Calculated properties

r2SCAN run on LiNbO3 (space group Pbcm) finished: band gap Eg neglecting spin-orbit coupling (r2SCAN) = 3.32 eV [observed: LiNbO3 (R3c): optical gap = 3.85 eV (optical absorption)]
r2SCAN run on (C12H10O4N2)Cl2 (space group C2) finished: band gap Eg neglecting spin-orbit coupling (r2SCAN) = 2.82 eV
r2SCAN run on CeTe4Br6 (space group C2/m) finished: band gap Eg neglecting spin-orbit coupling (r2SCAN) = 0.85 eV
r2SCAN run on Cs2PbCdF6 (space group Fm-3m) finished: band gap Eg neglecting spin-orbit coupling (r2SCAN) = 4.32 eV
r2SCAN run on BiSbO4 (space group Cmcm) finished: band gap Eg neglecting spin-orbit coupling (r2SCAN) = 2.39 eV
r2SCAN run on C8H18I4Si2 (space group P-1) finished: band gap Eg neglecting spin-orbit coupling (r2SCAN) = 3.26 eV
r2SCAN run on RbNaAgSb (space group P21/m) finished: band gap Eg neglecting spin-orbit coupling (r2SCAN) = 0.90 eV
r2SCAN run on CaBi2O4 (space group Imma) finished: band gap Eg neglecting spin-orbit coupling (r2SCAN) = 1.95 eV
r2SCAN run on K2PbZr3O8 (space group R3m) finished: band gap Eg neglecting spin-orbit coupling (r2SCAN) = 3.95 eV
r2SCAN run on Li8Bi2PdO10 (space group C2/m) finished: band gap Eg neglecting spin-orbit coupling (r2SCAN) = 1.50 eV
r2SCAN run on C15H11Cl2NO4 (space group P-1) finished: band gap Eg neglecting spin-orbit coupling (r2SCAN) = 1.94 eV
r2SCAN run on NaRhF4 (space group P21/c) finished: band gap Eg neglecting spin-orbit coupling (r2SCAN) = 1.41 eV
r2SCAN run on CdGaBr5 (space group C2/c) finished: band gap Eg neglecting spin-orbit coupling (r2SCAN) = 2.32 eV
r2SCAN run on CuAsF6 (space group C2/m) finished: band gap Eg neglecting spin-orbit coupling (r2SCAN) = 0.06 eV
r2SCAN run on Be2SnSiAs4 (space group I-4) finished: band gap Eg neglecting spin-orbit coupling (r2SCAN) = 0.95 eV